First-principles data

[r2SCAN meta-GGA] orthorhombic Sc-Pd-Ag compound Sc2Pd5Ag (No. 55): E above hull = 0.0 meV atom⁻¹, cohesive energy per atom = 4.75 eV atom⁻¹, DOS at EF = 0.21 per eV per atom, bare Sommerfeld coefficient = 4.00 mJ/(mol K²), volumetric mass density = 9.50 g/cm^3
[PBEsol+DMFT] Ni3Sn-type InNi3, at 4 GPa: γ = 26.568 mJ/(mol K²); vs measured: InNi3 (P63/mmc): Sommerfeld coefficient = 51.6 mJ/(mol K²) (with the phonons' share taken from Ni₃Sn, at a low temperature, from the heat capacity, on a sintered polycrystal)
[PBEsol+DMFT] hexagonal Sc3CoAl3Ge2 (scandium cobalt aluminum germanide) (No. 189): γ = 7.524 mJ/(mol K²)
[r2SCAN meta-GGA] orthorhombic Mg3MoN4 (magnesium molybdenum nitride) (No. 31): S_vib at 50 K = 4.0 J/(mol K), S_vib at 100 K = 21.6 J/(mol K), S_vib at 200 K = 71.2 J/(mol K), S_vib at 298 K = 120.8 J/(mol K), S_vib at 600 K = 234.4 J/(mol K), S_vib at 1000 K = 329.6 J/(mol K)
[PBEsol+DMFT] tetragonal Nb-Sn compound NbSn2 (No. 140): γ = 5.148 mJ/(mol K²)
[r2SCAN meta-GGA] hexagonal Hf2N2S (No. 194): S_vib at 50 K = 7.5 J/(mol K), S_vib at 100 K = 28.5 J/(mol K), S_vib at 200 K = 71.5 J/(mol K), S_vib at 298 K = 107.0 J/(mol K), S_vib at 600 K = 182.5 J/(mol K), S_vib at 1000 K = 243.5 J/(mol K)
[DFT (PBEsol)] CrB-type nickel monoboride (NiB): lowest zone-centre optic mode frequency (negative when imaginary) = 206.3 cm⁻¹, directionally averaged linear coefficient of thermal expansion (CTE) at 300 K = 8.481 ppm/K, average Grüneisen parameter at 300 K = 1.808, molar heat capacity at constant pressure and 300 K = 37.88 J/(mol K), entropy at 298.15 K = 34.46 J/(mol K); vs measured: heat capacity = 34.63 J/(mol K) (298.15 K), standard entropy = 30.1 J/(mol K) (298 K)
[PBEsol+DMFT] rhombohedral Ni3AuSb8 (nickel gold antimonide) (No. 148): γ = 11.94 mJ/(mol K²)
[r2SCAN meta-GGA] tetragonal Mg-Ti-Pd compound Mg2TiPd9 (No. 123): E above hull = 9 meV atom⁻¹, cohesive energy per atom = 4.29 eV atom⁻¹, DOS at EF = 0.85 per eV per atom, bare Sommerfeld coefficient = 23.9 mJ/(mol K²), volumetric mass density = 9.69 g/cm^3
[r2SCAN meta-GGA] tetragonal CaNa2P4O12 (No. 125): heat capacity at constant volume (50 K) = 44 J/(mol K), heat capacity at constant volume (100 K) = 125 J/(mol K), heat capacity at constant volume (200 K) = 241 J/(mol K), heat capacity at constant volume (298 K) = 310 J/(mol K), heat capacity at constant volume (600 K) = 407 J/(mol K), heat capacity at constant volume (1000 K) = 446 J/(mol K)
[PBEsol+DMFT] cubic NiCuTe (nickel copper telluride) (No. 216), -2% biaxial strain in the (001) plane: γ = 4.359 mJ/(mol K²)
[r2SCAN meta-GGA] tetragonal BaMgAgAs2 (barium magnesium silver arsenide) (No. 119): E above hull = 72 meV atom⁻¹, cohesive energy per atom = 3.27 eV atom⁻¹, DOS at EF = 0.45 per eV per atom, bare Sommerfeld coefficient = 5.25 mJ/(mol K²), volumetric mass density = 5.69 g/cm^3
[r2SCAN meta-GGA] cubic La3YP4 (lanthanum yttrium phosphide) (No. 221): directionally averaged linear coefficient of thermal expansion (CTE) at 300 K = 9.145 ppm/K, average Grüneisen parameter at 300 K = 1.486, molar heat capacity at constant pressure and 300 K = 189.52 J/(mol K), entropy at 298.15 K = 261.44 J/(mol K)
[PBEsol+DMFT] Ni2Ge2STe3 (R3m): γ = 10.768 mJ/(mol K²)
[r2SCAN meta-GGA] tetragonal Eu2BrClF2 (No. 99): S_vib at 50 K = 27.6 J/(mol K), S_vib at 100 K = 79.8 J/(mol K), S_vib at 200 K = 160.8 J/(mol K), S_vib at 298 K = 216.0 J/(mol K), S_vib at 600 K = 317.4 J/(mol K), S_vib at 1000 K = 393.0 J/(mol K)
[PBEsol+DMFT] rhombohedral YTiN2 (yttrium titanium nitride) (No. 166): γ = 3.264 mJ/(mol K²)
[r2SCAN meta-GGA] YPt3Si2 (C2/m): E above hull = 5 meV atom⁻¹, cohesive energy per atom = 6.19 eV atom⁻¹, DOS at EF = 0.46 per eV per atom, bare Sommerfeld coefficient = 6.54 mJ/(mol K²), volumetric mass density = 12.08 g/cm^3, formation energy per atom including spin-orbit coupling = -1.086 eV atom⁻¹
[PBEsol+DMFT] hexagonal Sc2Fe3Si (scandium iron silicide) (No. 194): γ = 97.68 mJ/(mol K²)
[r2SCAN meta-GGA] orthorhombic Mn-Fe compound MnFe2 (No. 63): E above hull = 98 meV atom⁻¹, cohesive energy per atom = 4.09 eV atom⁻¹, DOS at EF = 0.30 per eV per atom, bare Sommerfeld coefficient = 2.10 mJ/(mol K²), volumetric mass density = 7.20 g/cm^3
[r2SCAN, harmonic] triclinic In8Ag8SbTe7S7I (No. 1): upper edge divided by lower edge of the lowest-frequency gap in the r2SCAN phonon spectrum (set to 1 without a gap) = 1.07, phonon zero-point energy computed with the r2SCAN functional = 23.2 meV atom⁻¹, r2SCAN vibrational entropy at 298 K = 1437 J/(mol K)
[r2SCAN+rVV10] tetragonal SrCoZnP (strontium cobalt zinc phosphide) (No. 129): E above hull = 142 meV atom⁻¹, cohesive energy per atom = 3.62 eV atom⁻¹, DOS at EF = 0.44 per eV per atom, bare Sommerfeld coefficient = 4.12 mJ/(mol K²), volumetric mass density = 5.11 g/cm^3
[r2SCAN meta-GGA] orthorhombic Cr-Mn-Co-Ga compound CrMnCoGa (No. 44): E above hull = 64 meV atom⁻¹, cohesive energy per atom = 3.70 eV atom⁻¹, DOS at EF = 0.48 per eV per atom, bare Sommerfeld coefficient = 4.52 mJ/(mol K²), volumetric mass density = 7.60 g/cm^3
[r2SCAN meta-GGA] monoclinic ordered Ta0.5Nb0.5As2 (No. 8): E above hull = 0.0 meV atom⁻¹, cohesive energy per atom = 4.88 eV atom⁻¹, DOS at EF = 0.07 per eV per atom, bare Sommerfeld coefficient = 0.48 mJ/(mol K²), volumetric mass density = 8.75 g/cm^3, formation energy per atom including spin-orbit coupling = -0.572 eV atom⁻¹
[r2SCAN, harmonic] B20 rhodium germanide (RhGe): upper edge divided by lower edge of the lowest-frequency gap in the r2SCAN phonon spectrum (set to 1 without a gap) = 1.12, phonon zero-point energy computed with the r2SCAN functional = 30.8 meV atom⁻¹, r2SCAN vibrational entropy at 298 K = 67.8 J/(mol K)